* BaY2O4 (Cmcm): r²SCAN (remark: without LO-TO splitting) highest-frequency Γ mode without LO–TO splitting 583 cm^-1
* Co2Ni2GeSi (#99), using the Pd2Ni2GeSi cell parameters: MACE-MPA-0 (machine-learned potential) (remark: without LO-TO splitting) highest-frequency Γ mode without LO–TO splitting 329 cm^-1
* Sc3HfCu2 (#99): GGA-PBEsol (remark: without LO-TO splitting) highest-frequency Γ mode without LO–TO splitting 204 cm^-1
* CaLa2O4 (#227): r²SCAN+D3(BJ) (remark: without LO-TO splitting) highest-frequency Γ mode without LO–TO splitting 493 cm^-1
* lonsdaleite Si: Tersoff (force field) (remark: without LO-TO splitting) highest-frequency Γ mode without LO–TO splitting 536 cm^-1; vs measured: highest zone-centre phonon 516 cm⁻¹ (4-layer polytype, powder, Raman at room temperature)
* TaO(PO4) (#62): r²SCAN (remark: has imaginary modes; without LO-TO splitting) highest-frequency Γ mode without LO–TO splitting 1240 cm^-1
* Ba2HfTiRh2As4 (#21), using the Ba2HfTiRh2P4 cell parameters: GGA-PBEsol (remark: without LO-TO splitting) highest-frequency Γ mode without LO–TO splitting 315 cm^-1
* LaPdAs (#194): GGA-PBEsol (remark: without LO-TO splitting) highest-frequency Γ mode without LO–TO splitting 211 cm^-1